Simulation summary

RbY2Te5 in Fmm2 | r2SCAN+rVV10 (remark: the magnetic order is undecided) | largest site-resolved magnetic moment 0.20 Bohr magnetons | μ_0M_s 0.00 T | Fermi-level spin polarization magnitude 0.0 % | energy of the lowest non-ferromagnetic order relative to the ferromagnetic state -3 meV per magnetic atom
ordered In₀.₆₂₅Al₀.₃₇₅P₀.₈₇₅As₀.₁₂₅ in Cm, biaxially strained by +3% in the (001) plane | PET-OMAD-S (machine-learned potential) | strain energy E_s 11.84 meV atom⁻¹ | mean in-plane stress σ_∥ (positive = tensile) 2.571 GPa
TaBaO₂N in Cc | HSE06 hybrid DFT | theoretical E_g (direct) 2.47 eV | theoretical E_g (with SOC) 2.39 eV; vs experiment: TaBaO2N (alloy, Pm-3m): band gap 2.0 eV
Zn₂MnAs₂ in Pmmn | HSE06 hybrid DFT | theoretical band-gap energy 0.97 eV
YCsTe₂ in R3̄m | DD-RSH-CAM with spin-orbit coupling | theoretical excess of the smallest direct bandgap over the fundamental bandgap at the DD-RSH-CAM level 0.50 eV
ordered Ta₀.₅Nb₀.₅C in P4/mmm | DFT (PBEsol) | lowest Γ-point phonon frequency excluding acoustic modes (imaginary reported as negative) 180.7 cm⁻¹
Na₂Si₂O₅ in Ccc2 | r2SCAN+rVV10 | V/N 13.5 Å3/atom; vs experiment: Na2Si2O5 (P21/c): volume 13.09 Å³/atom (diffraction)
Pt₂Ti in Cmmm, lattice parameters set to TiAl₂ values | SCAN | magnetic moment per atom 0.20 μB/atom
VPbCs₂I₆ in P2₁/c | DFT (PBE) | theoretical E_g (direct) 0.80 eV
Si₂CGe(112̄0) surface in R3m, d_slab = 6.7 Å | DFT (PBEsol) | extent of the slab's atomic coordinates along the surface normal 6.704 Å | shortest interatomic distance 1.829 Å
ZnSiN₂ in R3m, biaxially strained by -3% in the (0001) plane | revPBE+D3(BJ) | V/N 10.0 Å3/atom
delafossite AlCuO₂ in R3̄m, at 12 gigapascals | vdW-DF | V/N 9.9 Å3/atom; vs experiment: AlCuO2 (R-3m) at ambient pressure: volume 10.04 Å³/atom (diffraction)